[r²SCAN] Y2Ag3AuAl4 (space group #115): Y-site Vzz = 2.88 ×10²¹ V/m², Y quadrupolar asymmetry parameter ηQ = 0.15
[r2SCAN+rVV10] C5H7Cl2NO2 (space group #14): N 2p electron count per atom (filled states) = 3.6, barycentre of the filled part of the N 2p band referenced to the valence band edge Ev = -6.61 eV, Cl 3p electron count per atom (filled states) = 5.3, barycentre of the filled part of the Cl 3p band referenced to the valence band edge Ev = -1.71 eV
[r2SCAN+SOC] pentaniobium trisilicide (space group #69), In-for-Si substitution (site 3 of 3), 1 in 12 (remark: doubtful: it includes the strain energy of another functional's geometry): ΔE_sub = 3.03 eV
[r²SCAN] Sr3Ag2Sn4 (space group #12): imaginary part of the interband dielectric function at 0.5 eV = 18, imaginary part of the interband dielectric function at 0.75 eV = 23, imaginary part of the interband dielectric function at 1 eV = 14, imaginary part of the interband dielectric function at 1.25 eV = 12, imaginary part of the interband dielectric function at 1.5 eV = 15, imaginary part of the interband dielectric function at 2 eV = 15
[r2SCAN+rVV10] SBT (space group #36): hull distance = 120 meV/atom, cohesion energy = 6.06 eV per atom, density = 7.35 g cm⁻³, DFT+SOC formation energy = -2.482 eV per atom; vs experiment: density 8.801 g/cm³ (from XRD lattice parameters)
[r2SCAN with spin–orbit coupling] Sn2S3 (space group P21/m) (remark: The undoped crystal's own electrons and holes change the coefficient by 10 μV/K or more up to 10¹⁸ per cm³ at 600 K and up to 10¹⁹ at 900 K, and the second set's often at heavier doping and lower temperature too. Those values, of which some even have their sign reversed, hang on the gap, and on giving electrons and holes the same relaxation time. r2SCAN usually makes a gap too narrow. HSE06 gives these bands a gap of 0.95 eV): thermoelectric power of the undoped crystal along its lowest-resistivity direction at 600 K = 298 μV/K, thermoelectric power of the undoped crystal along its lowest-resistivity direction at 900 K = 144 μV/K, Seebeck coefficient S of the undoped material at room temperature along the axis of second-highest conductivity = -244 μV/K, Seebeck coefficient S of the undoped material at 600 K along the axis of second-highest conductivity = -162 μV/K, Seebeck coefficient S of the undoped material at 900 K along the axis of second-highest conductivity = -144 μV/K
[r²SCAN] CsAu3Si (space group #12): reflectivity for light of wavelength 450 nm = 39 %, reflectivity for light of wavelength 550 nm = 38 %, reflectivity for light of wavelength 633 nm = 38 %, reflectivity for light of wavelength 650 nm = 38 %
[r²SCAN] RbAlP (space group P-3m1), (0001) surface: work function Φ = 2.61 eV
[r2SCAN+U] MgCr2O2(PO4)2 (space group P-1): net magnetization = 0.27 Bohr magnetons per atom
[r²SCAN] Rb2Hg7 (space group #164): Tc using a Morel–Anderson pseudopotential μ* of 0.10 = 2.0 K, Tc using a Morel–Anderson pseudopotential μ* of 0.16 = 1.3 K
[HSE] cubic KTO: calculated smallest direct gap = 4.24 eV, density = 7.03 g cm⁻³, energy above the lowest-energy combination of other phases = -65 meV/atom; vs experiment: smallest direct gap 4.35 eV (single crystal, spectroscopic ellipsometry), density 7.022 g/cm³ (cubic perovskite, calculated from crystal structure)
[r2SCAN+rVV10] Cmc21 MoP2 (010) deposited on Pnma LaAsTe (001): shortest distance across the interface = 2.55 Å, interface dipole potential = 0.92 eV